First-principles data

| compound | space group | system | theory | result | measured |
|---|---|---|---|---|---|
| In1 N1 Zr2 | P6_3/mmc | - | r²SCAN | density of states at the Fermi energy 0.40 per eV per atom | - |
| Ba3 Ge1 O5 | P-43m | - | HSE | theoretical minimum direct energy gap 3.86 eV; bandgap calculated with spin–orbit coupling (SOC) 3.85 eV | - |
| C7H3F3O2 | P2_1/c | - | r2SCAN+rVV10 | convex hull distance ΔE_hull 266 meV/atom; energy of cohesion 5.30 eV per atom; ρ_calc 1.94 g/cc | - |
| SrMgGa3 | I-4m2 | - | r²SCAN | cell volume per atom 22 A^3/atom | - |
| B1 P1 Si2 | I-42d | - | HSE06+SOC | a-axis electrical conductivity per relaxation time σ/τ of the undoped material at 600 K 0.0011 ×10¹⁸ per Ω m s; a-axis electrical conductivity per relaxation time σ/τ of the undoped material at 900 K 0.045 ×10¹⁸ per Ω m s; intrinsic electrical conductivity in the c direction divided by the relaxation time at 600 K 0.00050 ×10¹⁸ per Ω m s; intrinsic electrical conductivity in the c direction divided by the relaxation time at 900 K 0.022 ×10¹⁸ per Ω m s | - |
| TaNiPtCu | I-4m2 | - | r²SCAN | colour parameter L* 79; CIELAB a* -1; b* (CIELAB color) 3; metric chroma C*_ab 4 | - |
| Co1 Cu1 S2 | - | slab cut parallel to the (11-20) plane, ~12 Å thick, indexed on the ordered crystal's axes, outermost Co replaced by Ni | r²SCAN | D(E) averaged from about 0.2 eV below to about 0.2 eV above E_F 0.269 states/eV per atom | - |
| Ag3AsS3 (silver thioarsenite) | R3c | - | r²SCAN | refractive index n_⊥ for polarisation normal to c 2.825; n_c 2.560 | refractive index = 3.0877 (proustite, single crystal, at 589 nm, in the basal plane, relative to air), refractive index = 2.79 (at 589 nm, along c) |